Simulation summary

- TlSc3(BO3)4 [R32], at 600 K: r2SCAN lattice thermal conductivity 2.1 W/(m K), isotopically pure lattice thermal conductivity 2.1 W/(m K), lattice thermal conductivity in 100 nm grains 2.0 W/(m K), lattice thermal diffusivity 0.65 mm²/s, isochoric heat capacity 3.26 MJ/(m³ K), heat capacity weighted anharmonic linewidth percent of frequency 5.2
- lanthanum molybdenum oxide (LaMoO4) [Cmcm], at 300 K: r2SCAN+U lattice thermal conductivity (a) 8.2 W/(m K), lattice thermal conductivity (b) 2.8 W/(m K), lattice thermal conductivity (c) 4.3 W/(m K)
- strontium gallium nitride (Sr5Ga2N4) [Cmce], at 300 K: r2SCAN lattice thermal conductivity (a) 2.9 W/(m K), lattice thermal conductivity (b) 3.1 W/(m K), lattice thermal conductivity (c) 1.8 W/(m K)
- bismuth scandium oxide (BiScO4) [Cmmm], at 600 K: r2SCAN lattice thermal conductivity (a) 9.3 W/(m K), lattice thermal conductivity (b) 7.0 W/(m K), lattice thermal conductivity (c) 14 W/(m K)
- SnGeO4 [Cmmm], at 600 K: r2SCAN lattice thermal conductivity (a) 16 W/(m K), lattice thermal conductivity (b) 11 W/(m K), lattice thermal conductivity (c) 17 W/(m K)
- yttrium tungsten boride (YWB4) [Pbam], at 600 K: r2SCAN lattice thermal conductivity 16 W/(m K), isotopically pure lattice thermal conductivity 17 W/(m K), lattice thermal conductivity in 100 nm grains 8.4 W/(m K), lattice thermal diffusivity 4.6 mm²/s, isochoric heat capacity 3.45 MJ/(m³ K), heat capacity weighted anharmonic linewidth percent of frequency 0.96
- magnesium gallium selenide (MgGa2Se4) [I-4], at 600 K: r2SCAN+rVV10 lattice thermal conductivity (a) 2.7 W/(m K), lattice thermal conductivity (b) 2.7 W/(m K), lattice thermal conductivity (c) 4.0 W/(m K)
- tetragonal inverse spinel magnesium orthostannate, at 600 K: r2SCAN lattice thermal conductivity 7.7 W/(m K), isotopically pure lattice thermal conductivity 7.8 W/(m K), lattice thermal conductivity in 100 nm grains 4.5 W/(m K), lattice thermal diffusivity 2.3 mm²/s, isochoric heat capacity 3.31 MJ/(m³ K), heat capacity weighted anharmonic linewidth percent of frequency 2.1
- bismuth metaphosphate (BiP3O9) [P2_1/c], at 600 K: r2SCAN lattice thermal conductivity (a) 0.94 W/(m K), lattice thermal conductivity (c) 0.95 W/(m K)
- magnesium beryllium sulfide (MgBeS2) [Cm], at 600 K: r2SCAN lattice thermal conductivity (a) 8.0 W/(m K), lattice thermal conductivity (b) 11 W/(m K), lattice thermal conductivity (c) 9.1 W/(m K)
- copper(II) hydroxyfluoride (Cu(OH)F) [P2_1/c], at 300 K: r2SCAN+rVV10 lattice thermal conductivity 7.6 W/(m K), isotopically pure lattice thermal conductivity 7.7 W/(m K), lattice thermal conductivity in 100 nm grains 5.4 W/(m K), lattice thermal diffusivity 2.7 mm²/s, isochoric heat capacity 2.81 MJ/(m³ K), heat capacity weighted anharmonic linewidth percent of frequency 2.1
- SrCd2Sb2 [P-3m1], at 300 K: r2SCAN+rVV10 lattice thermal conductivity 2.6 W/(m K), isotopically pure lattice thermal conductivity 2.7 W/(m K), lattice thermal conductivity in 100 nm grains 1.6 W/(m K), lattice thermal diffusivity 2.0 mm²/s, isochoric heat capacity 1.34 MJ/(m³ K), heat capacity weighted anharmonic linewidth percent of frequency 2.9; vs expt.: thermal conductivity 2 W/(m K) (polycrystal, 300 K, less the electrons' part)
- silver gallium aluminum oxide (Ag2GaAlO4) [P-3m1], at 300 K: r2SCAN lattice thermal conductivity (a) 28 W/(m K), lattice thermal conductivity (b) 28 W/(m K), lattice thermal conductivity (c) 26 W/(m K)
- α-aluminum orthoarsenate, at 600 K: r2SCAN lattice thermal conductivity 2.3 W/(m K), isotopically pure lattice thermal conductivity 2.3 W/(m K), lattice thermal conductivity in 100 nm grains 2.0 W/(m K), lattice thermal diffusivity 0.88 mm²/s, isochoric heat capacity 2.63 MJ/(m³ K), heat capacity weighted anharmonic linewidth percent of frequency 4.8
- GeSiSe3 [C2/m], at 300 K: r2SCAN+rVV10 lattice thermal conductivity 4.7 W/(m K), isotopically pure lattice thermal conductivity 4.9 W/(m K), lattice thermal conductivity in 100 nm grains 3.5 W/(m K), lattice thermal diffusivity 3.1 mm²/s, isochoric heat capacity 1.51 MJ/(m³ K), heat capacity weighted anharmonic linewidth percent of frequency 1.1
- yttrium aluminum selenide (YAlSe3) [Pm], at 300 K: r2SCAN+rVV10 lattice thermal conductivity (a) 0.79 W/(m K), lattice thermal conductivity (b) 3.2 W/(m K), lattice thermal conductivity (c) 0.88 W/(m K)